Computed values

amorphous Si3N4, interstitial Au, mean over sites, Fermi level at the valence band's top, against fcc Au | DFT (r2SCAN) (remark: the same calculation in HSE06 failed its lab check in oxides; a learned potential made the glass) | formation energy (charge +2) 1.59 eV | formation energy (charge +1) 1.12 eV | formation energy (charge 0) 2.96 eV | formation energy (charge -1) 4.34 eV
strontium copper silver arsenide Sr2CuAgAs2 (P-6m2) | DFT (r2SCAN) | energy above hull 26 meV/atom | cohesive energy 3.59 eV/atom | density 5.79 g/cm³
rubidium chromium vanadium oxide RbCrV2O7 (P21/c) | r2SCAN+U | largest atomic moment 2.35 μB | magnetisation 0.00 T | lead of parallel spins over the best other order -1 meV per magnetic atom
Mg-Ru-Sn compound MgRuSn4 (I4/mcm) | DFT (r2SCAN) | interband ε2 (0.5 eV) 12 | interband ε2 (0.75 eV) 19 | interband ε2 (1 eV) 24 | interband ε2 (1.25 eV) 34 | interband ε2 (1.5 eV) 36 | interband ε2 (2 eV) 28
Ni-Au-In compound NiAu2In (I4/mmm), (100) surface plane, film thickness 8.1 Å | hybrid DFT (HSE06) (remark: doubtful) | density of states within about 0.2 eV of the Fermi level 0.390 states/eV per atom
Li2HgSiSe2Te2 (Fmm2) | DFT (PBEsol) (remark: without LO-TO splitting) | highest zone-center phonon frequency 401 cm-1
Y-Ag-Zn compound Y3Ag3Zn2 (P-62m) | DFT (r2SCAN) | interband ε2 (3 eV) 6.1 | interband ε2 (5 eV) 5.9
Sr2BiNbO6 (Pn-3) | DFT (r2SCAN) (remark: has imaginary modes) | most imaginary phonon frequency -114 cm-1 | highest phonon frequency 754 cm-1
Sc2Mn2Sn2C (C2/m) | DFT (r2SCAN) | resistivity times mean free path along worst axis 59.9 ×10⁻¹⁶ Ω m²
radium beryllium nitride RaBe2N2 (I4/mcm) | r2SCAN with spin–orbit coupling | valence spin splitting 0.00 meV | valence spin splitting coefficient α 0.00 eV Å | conduction spin splitting 0.00 meV | conduction spin splitting coefficient α 0.00 eV Å
W-Fe-Al compound WFe2Al (P4/mmm), indium replacing aluminum, 1 in every 8 substituted | DFT (r2SCAN) (remark: doubtful: the cells may be in different spin or electronic states, so their differences needn't come from the stated change) | substitution energy -1.20 eV
Ni-Pd compound Ni4Pd (I4/mmm) | r2SCAN+rVV10 | density 9.97 g/cm³ | energy above competing phases 50 meV/atom | cohesive energy 4.77 eV/atom | states at Fermi level 1.28 per eV per atom
Au-Zn-Al compound Au5Zn5Al2 (R-3m) | DFT (r2SCAN) | volume 16.5 Å³/atom
Ba-Ca-Pt-Sn compound BaCaPt2Sn4 (Amm2) | DFT (r2SCAN) | field gradient Vzz (Ba) -9.12 ×10²¹ V/m² | field gradient's asymmetry (Ba) 0.91 | quadrupole coupling size (Ba) 52.1 MHz | highest NQR line (Ba) 29.4 MHz | field gradient Vzz (Ca) -1.68 ×10²¹ V/m² | field gradient's asymmetry (Ca) 0.80
Ba-Pd-Zn compound Ba2Pd3Zn5 (Ibam) | DFT (r2SCAN) | calculated band gap 0.00 eV
γ-MgH2 (Pbcn) | DFT (r2SCAN) | volume 9.9 Å³/atom; vs observed: MgH2 (P42/mnm): volume = 10.27 Å³/atom (diffraction)